[r2SCAN+rVV10] Rb3InPu3S8 [#166]: μ0M = 0.38 T, DOS spin polarization at EF = 100 %
[r2SCAN] TiZrO4 [C2/m], +3% uniaxial strain along [001]: calculated electronic band gap = 3.54 eV [expt.: unstrained TiZrO4 (alloy, Pbcn): band gap = 3.65 eV (diffuse reflectance at room temperature)]
[HSE06] Ba3RuN3 [P63/m]: calculated direct gap Eg^dir = 0.50 eV
[HSE06] Mn4FePtNi4 (110) [#99], 4.1 Å thin film: calculated electronic band gap = 0.00 eV
[r2SCAN+rVV10] CaCl2-type calcium bromide [#58]: single-axis rms displacement u_rms (Ca, 0 K) = 0.057 Å, single-axis rms displacement u_rms (Br, 0 K) = 0.055 Å
[r2SCAN] LaMoMnSi2 [#119]: lanthanum 5d occupation number per atom = 2.3, DOS-weighted average of E − EF over occupied La 5d states = -2.67 eV, lanthanum 4f occupation number per atom = 0.2, DOS-weighted average of E − EF over occupied La 4f states = -1.79 eV, molybdenum 4d occupation number per atom = 5.5, DOS-weighted average of E − EF over occupied Mo 4d states = -2.12 eV
[r2SCAN] Ga3AlN3P [#6]: cell length a = 5.429 Å, unit-cell parameter b = 3.322 Å, cell parameter along the c axis = 5.808 Å, density = 4.900 g/cm3, average nearest-neighbor distance = 1.995 Å, cell angle beta (conventional cell) = 90.38 °
[PET-OMat-S (machine-learned potential)] InB6N4P3 [#44]: formation energy from the elements = -0.22 eV atom⁻¹
[HSE06] MgGeTeO6 [P-31c], N on O's site: E(3+/2+) - E_VBM = 1.03 eV, E_CBM - E(3+/2+) = 3.70 eV, acceptor ionization energy (0/1−) = 3.06 eV, E_CBM - E(0/1−) = 1.66 eV
[HISS] Ba2ScAl3O8 [#143]: calculated direct gap Eg,dir = 6.213 eV
[r2SCAN] SrTi2F10 [#15]: CBM effective mass = 6.30 m₀
[HSE06] SrSnSSe [P4/mmm]: density = 4.758 g/cm3, average nearest-neighbor distance = 3.007 Å, cell length a = 4.292 Å, cell parameter along the c axis = 6.013 Å, average Sn-site bond length (6 nearest neighbors) = 3.025 Å
[TPSS] Sc2AgSn [#225]: formation energy from the elements = -0.51 eV atom⁻¹
[r2SCAN] AgAu4In [#65]: lightness (L*) = 91, redness (a*) = -3, b* coordinate in CIELAB colour space = 17, C*ab = 17
[r2SCAN] Pb2EuSbO6 [#148]: net magnetic moment μ = 0.60 μB/atom
[r2SCAN+U] Ba2CuFe2F14 [C2/c]: hull distance = 45 meV per atom, density = 4.38 g/cm3